Computed values

| crystal | symmetry | system | measured | functional | volume [Å³/atom] |
|---|---|---|---|---|---|
| Y3TlZn2 intermetallic | P-3m1 | - | - | optB88-vdW | 24.1 |
| BaPd2Tl2 intermetallic | I4/mmm | - | - | r²SCAN | 25.9 |
| hcp Cd | - | under biaxial strain of -0.75% in the (10-10) plane | unstrained Cd (P63/mmc): volume = 21.59 Å³/atom (diffraction) | r²SCAN | 21.5 |
| Cd5Se4I2 | Pm | - | - | optB86b-vdW | 31.7 |